Calculated properties

Calculations on In3GaAsPSb2 (space group Cm) with PET-OMAD-S (machine-learned potential) yield a lowest optical phonon at the zone centre (negative if imaginary) of 34.94 cm⁻¹.
With PET-OMAD-S (machine-learned potential), we obtain for intermetallic NiAl₃ (space group C2/m) (+1% uniaxial strain along [100]) a lowest optical phonon at the zone centre (negative if imaginary) of 91.85 cm⁻¹.
With PBEsol, we obtain for PbS₂Se₃Zn₄ (space group R3m) (on the lattice of HgZn4S2Se3) a lowest optical phonon at the zone centre (negative if imaginary) of -31.41 cm⁻¹.
With PET-MAD-S 1.6 (machine-learned potential), we obtain for Ga3AsN2 (space group Cmc21) a lowest optical phonon at the zone centre (negative if imaginary) of 94.74 cm⁻¹.
With HSE06+D3, we obtain for α-nitrogen (N) (at 4.5 GPa) (remark: doubtful: two programs disagree under rVV10) a lowest optical phonon at the zone centre (negative if imaginary) of 20.54 cm⁻¹.
With PBEsol, we obtain for intermetallic BaMgAuGa₂ (space group Imm2) a lowest optical phonon at the zone centre (negative if imaginary) of 65.33 cm⁻¹, an electron-phonon coupling constant λ of 0.437 and an electrons' mean free path at 300 K of 6.447 nm.
Calculations on the mercury bismuth iodide Hg₃Bi₂I₂ (space group P1̄) with rVV10 (remark: doubtful: it relaxed to a cell whose proportions differ from the given one's by over 8%) yield a lowest optical phonon at the zone centre (negative if imaginary) of 11.19 cm⁻¹.
With r2SCAN, we obtain for the potassium nitride KN₃ (space group R3̄m) (+2.25% shear strain between [1-100] and [11-20]) a lowest optical phonon at the zone centre (negative if imaginary) of 123.0 cm⁻¹, a mean electronic relative permittivity of 2.141 and a long-wavelength refractive index (mean over directions) of 1.463. Experimentally, unstrained KN3 (I4/mcm) has an electronic permittivity of 2.3.
Calculations on fluorite CaF₂ (+3% biaxial strain in the (110) plane) with PBEsol yield a lowest optical phonon at the zone centre (negative if imaginary) of 196.8 cm⁻¹, a mean lattice thermal conductivity at 300 K of 5.167 W/(m K) and a mean lattice thermal conductivity at 300 K with a single isotope of each element of 5.180 W/(m K). In the lab, unstrained CaF2 (Fm-3m) shows a thermal conductivity of 9.7 W/(m K) (295 K, two-strip method).
With PBEsol, we obtain for the tungsten gallium carbide W₂GaC (space group R3m) a lowest optical phonon at the zone centre (negative if imaginary) of 97.16 cm⁻¹.
With HSE06, we obtain for the manganese aluminum hydride MnAlH₆ (space group R3̄) (remark: doubtful: it relaxed to a cell whose proportions differ from the given one's by over 8%) a lowest optical phonon at the zone centre (negative if imaginary) of 191.6 cm⁻¹.
With r2SCAN, we obtain for intermetallic PdZn₂ (space group Fm3̄m) (on the lattice of PdAl2) a lowest optical phonon at the zone centre (negative if imaginary) of 146.7 cm⁻¹.
With r2SCAN, we obtain for TiCuZnIn (space group Pmmm) a lowest optical phonon at the zone centre (negative if imaginary) of 80.33 cm⁻¹.
Calculations on Al₅As₂P₂Sb (space group R3m) with r2SCAN yield a lowest optical phonon at the zone centre (negative if imaginary) of 49.75 cm⁻¹.
Calculations on As₂In₂KORb (space group Cm) (+1.5% shear strain between [010] and [100]) with PBEsol yield a lowest optical phonon at the zone centre (negative if imaginary) of 64.73 cm⁻¹.
Calculations on Ag₂B₂SeTe₃ (space group C2) (+3% biaxial strain in the (001) plane, other dimensions held) with PBEsol yield a lowest optical phonon at the zone centre (negative if imaginary) of 31.10 cm⁻¹.